Formula; Space group; System; Theory; Remark; Result; measured
TaV2; Cmmm; -0.8% strain applied along the [100] axis; PBEsol+DMFT; -; linear specific heat coefficient γ 14.790 mJ/(mol K²); -
GeSi11; Pmm2; -; r2SCAN; -; "wavenumber of the lowest-lying optical phonon at the Brillouin zone centre (negative if imaginary) 94.85 cm^-1; mean linear expansion coefficient α at 300 K 2.808 10⁻⁶/K; heat-capacity-weighted average of the mode Grüneisen parameters at 300 K 0.491; Cp (300 K) 240.4 J/(mol K); entropy (298.15 K) 238.1 J/(mol K)"; -
Ca3CuAu6Ge4; Imm2; -; r2SCAN; -; "energy above hull (E_hull) 22 meV atom⁻¹; E_coh 3.81 eV per atom; electronic density of states at the Fermi level N(EF) 0.32 per eV per atom; γ_band 10.5 mJ/(mol K²); crystallographic density Dx 10.08 g cm⁻³; DFT+SOC formation energy -0.521 eV per atom"; -
Ni2Te3O8; C2/c; -; r2SCAN+U; -; "S_vib(50 K) 22 J/(mol K); S_vib(100 K) 74 J/(mol K); S_vib(200 K) 183 J/(mol K); S_vib(298 K) 276 J/(mol K); S_vib(600 K) 472 J/(mol K); S_vib(1000 K) 629 J/(mol K)"; standard entropy = 293.3 J/(mol K) (powder, 298.15 K, relaxation calorimetry)
Bi2FeTiO6; P1; -; r2SCAN+U; -; "constant-volume heat capacity (Cv, 50 K) 45 J/(mol K); constant-volume heat capacity (Cv, 100 K) 97 J/(mol K); constant-volume heat capacity (Cv, 200 K) 170 J/(mol K); constant-volume heat capacity (Cv, 298 K) 205 J/(mol K); constant-volume heat capacity (Cv, 600 K) 236 J/(mol K); constant-volume heat capacity (Cv, 1000 K) 244 J/(mol K)"; -
Sc3RuRh2Ga3; P-62m; -; r2SCAN; -; "energy above hull (E_hull) 41 meV atom⁻¹; E_coh 5.01 eV per atom; electronic density of states at the Fermi level N(EF) 0.77 per eV per atom; γ_band 16.38 mJ/(mol K²); crystallographic density Dx 7.28 g cm⁻³"; -
PdTeSe; P3m1; -; PBEsol+DMFT; -; linear specific heat coefficient γ 3.039 mJ/(mol K²); -
Ni2Pd8Cu; C2/m; -; r2SCAN; -; "energy above hull (E_hull) 20 meV atom⁻¹; E_coh 4.20 eV per atom; electronic density of states at the Fermi level N(EF) 0.72 per eV per atom; γ_band 18.7 mJ/(mol K²); crystallographic density Dx 11.09 g cm⁻³"; -
CoPt4Ge3; I4/mmm; cell parameters taken from CoPt4Cu3; PBEsol+DMFT; -; linear specific heat coefficient γ 16.808 mJ/(mol K²); -
AuCr2Se4; Fd-3m; -; r2SCAN; -; "energy above hull (E_hull) 25 meV atom⁻¹; E_coh 3.54 eV per atom; electronic density of states at the Fermi level N(EF) 0.38 per eV per atom; γ_band 6.23 mJ/(mol K²); crystallographic density Dx 6.82 g cm⁻³; DFT+SOC formation energy -0.607 eV per atom"; -
Mn5Ni8Sn3; R-3m; -; r2SCAN; -; "energy above hull (E_hull) 22 meV atom⁻¹; E_coh 4.19 eV per atom; electronic density of states at the Fermi level N(EF) 0.56 per eV per atom; γ_band 21.1 mJ/(mol K²); crystallographic density Dx 8.55 g cm⁻³; DFT+SOC formation energy -0.238 eV per atom"; -
TiVBi; I4/mmm; -; r2SCAN+rVV10; -; "energy above hull (E_hull) 112 meV atom⁻¹; E_coh 4.20 eV per atom; electronic density of states at the Fermi level N(EF) 0.72 per eV per atom; γ_band 5.07 mJ/(mol K²); crystallographic density Dx 7.87 g cm⁻³; DFT+SOC formation energy -0.045 eV per atom"; -
Pb2SnNb3O9; Cmmm; +3.38% shear, axes [100] and [001]; PBEsol+DMFT; -; linear specific heat coefficient γ 16.35 mJ/(mol K²); -
Sc2ZrCo3; P-3m1; -; r2SCAN; -; "energy above hull (E_hull) 0.0 meV atom⁻¹; E_coh 4.99 eV per atom; electronic density of states at the Fermi level N(EF) 0.38 per eV per atom; γ_band 5.34 mJ/(mol K²); crystallographic density Dx 6.27 g cm⁻³"; -
VCu2; -; thin film exposing the (101) face, ≈10-Å-thick layer, film plane {331} in the underlying cubic frame, outermost Cu exchanged for Ag; PBEsol+DMFT; -; linear specific heat coefficient γ 11.898 mJ/(mol K²); -
LaCePr2N4; P2/m; -; r2SCAN; -; "energy above hull (E_hull) 13 meV atom⁻¹; electronic density of states at the Fermi level N(EF) 0.55 per eV per atom; γ_band 10.48 mJ/(mol K²); crystallographic density Dx 7.30 g cm⁻³; net magnetic moment excluding Pr 4f moments 0.56 μB per formula unit"; -
YPdIn4; Cmcm; -; r2SCAN; -; "energy above hull (E_hull) 35 meV atom⁻¹; E_coh 3.51 eV per atom; electronic density of states at the Fermi level N(EF) 0.26 per eV per atom; γ_band 3.66 mJ/(mol K²); crystallographic density Dx 7.89 g cm⁻³"; -
Zn2Ga3Sn; Cmcm; -; r2SCAN; -; "energy above hull (E_hull) 126 meV atom⁻¹; E_coh 2.33 eV per atom; electronic density of states at the Fermi level N(EF) 0.34 per eV per atom; γ_band 4.86 mJ/(mol K²); crystallographic density Dx 6.86 g cm⁻³; DFT+SOC formation energy 0.127 eV per atom"; -
Y3Ru2Pt; P4/mmm; -; r2SCAN; -; "energy above hull (E_hull) 4 meV atom⁻¹; E_coh 5.78 eV per atom; electronic density of states at the Fermi level N(EF) 0.37 per eV per atom; γ_band 5.22 mJ/(mol K²); crystallographic density Dx 9.19 g cm⁻³; DFT+SOC formation energy -0.657 eV per atom"; -
Ba2AgAs; Fm-3m; -; r2SCAN+rVV10; -; "S_vib(50 K) 46.8 J/(mol K); S_vib(100 K) 102.0 J/(mol K); S_vib(200 K) 166.8 J/(mol K); S_vib(298 K) 206.0 J/(mol K); S_vib(600 K) 275.2 J/(mol K); S_vib(1000 K) 326.0 J/(mol K)"; -
Cs2Hg3Se4; Ibam; -; r2SCAN+rVV10; -; "constant-volume heat capacity (Cv, 50 K) 144.0 J/(mol K); constant-volume heat capacity (Cv, 100 K) 189.9 J/(mol K); constant-volume heat capacity (Cv, 200 K) 214.2 J/(mol K); constant-volume heat capacity (Cv, 298 K) 219.6 J/(mol K); constant-volume heat capacity (Cv, 600 K) 223.2 J/(mol K); constant-volume heat capacity (Cv, 1000 K) 224.1 J/(mol K)"; -
SrZnPdF6; P312; -; r2SCAN; -; "constant-volume heat capacity (Cv, 50 K) 49.5 J/(mol K); constant-volume heat capacity (Cv, 100 K) 108.9 J/(mol K); constant-volume heat capacity (Cv, 200 K) 174.6 J/(mol K); constant-volume heat capacity (Cv, 298 K) 198.9 J/(mol K); constant-volume heat capacity (Cv, 600 K) 217.8 J/(mol K); constant-volume heat capacity (Cv, 1000 K) 222.3 J/(mol K)"; -
Pd8SbAs2; C2/m; -; r2SCAN; -; "energy above hull (E_hull) 11 meV atom⁻¹; E_coh 4.13 eV per atom; electronic density of states at the Fermi level N(EF) 0.33 per eV per atom; γ_band 8.6 mJ/(mol K²); crystallographic density Dx 10.68 g cm⁻³; DFT+SOC formation energy -0.387 eV per atom"; -
PtPd2Al; P4/mmm; cell parameters taken from PtPd2In; PBEsol+DMFT; -; linear specific heat coefficient γ 5.724 mJ/(mol K²); -
Ba2Ag4Au3In; P-4m2; -; r2SCAN; -; "energy above hull (E_hull) 76 meV atom⁻¹; E_coh 3.21 eV per atom; electronic density of states at the Fermi level N(EF) 0.37 per eV per atom; γ_band 8.8 mJ/(mol K²); crystallographic density Dx 9.46 g cm⁻³; DFT+SOC formation energy -0.386 eV per atom"; -
MgPd5Ga2; I4/mmm; -; PBEsol+DMFT; -; linear specific heat coefficient γ 7.840 mJ/(mol K²); -
Na4Mn3Sb2O10; P-1; -; a learned potential, harmonic, on a structure that the potential relaxed and DFT didn't; -; "ω_upper/ω_lower of the lowest phonon gap (MLIP, 1 if none) 1.02; zero-point energy from a machine-learned potential 61.6 meV atom⁻¹; MLIP vibrational entropy S_vib at 298 K 380 J/(mol K)"; -
ErPtGe; Pnma; -; r2SCAN; 4f levels left out; "energy above hull (E_hull) 0.0 meV atom⁻¹; electronic density of states at the Fermi level N(EF) 0.37 per eV per atom; γ_band 2.64 mJ/(mol K²); crystallographic density Dx 12.76 g cm⁻³; DFT+SOC formation energy -1.225 eV per atom"; -
AgAl5S8; F-43m; -; r2SCAN; -; "S_vib(50 K) 22 J/(mol K); S_vib(100 K) 83 J/(mol K); S_vib(200 K) 221 J/(mol K); S_vib(298 K) 333 J/(mol K); S_vib(600 K) 559 J/(mol K); S_vib(1000 K) 732 J/(mol K)"; -
layered lithium chromite (LiCrO2); -; -; harmonic phonons (r2SCAN+U, with PBEsol+U's Born charges); -; "imaginary soft-mode frequency from r2SCAN with a Hubbard U correction (most negative value, 0 if none) 0 cm^-1; maximum phonon frequency ω_max calculated with r²SCAN+U 690 cm^-1; centroid of the r2SCAN+U phonon DOS 401 cm^-1; first phononic bandgap edge ratio f_upper/f_lower from r2SCAN+U (1 when there is no gap) 1; zero-point energy (r2SCAN+U) 74.6 meV atom⁻¹; lattice vibrational entropy at 298 K from r²SCAN+U harmonic phonons 56.4 J/(mol K)"; -
Na3BaSr2Sb3; Amm2; -; r2SCAN+rVV10; -; "S_vib(50 K) 58.5 J/(mol K); S_vib(100 K) 159.3 J/(mol K); S_vib(200 K) 297.0 J/(mol K); S_vib(298 K) 382.5 J/(mol K); S_vib(600 K) 537.3 J/(mol K); S_vib(1000 K) 651.6 J/(mol K)"; -
CaLa3In2; Pmma; -; r2SCAN; -; "energy above hull (E_hull) 3 meV atom⁻¹; E_coh 3.64 eV per atom; electronic density of states at the Fermi level N(EF) 0.36 per eV per atom; γ_band 5.04 mJ/(mol K²); crystallographic density Dx 5.80 g cm⁻³"; -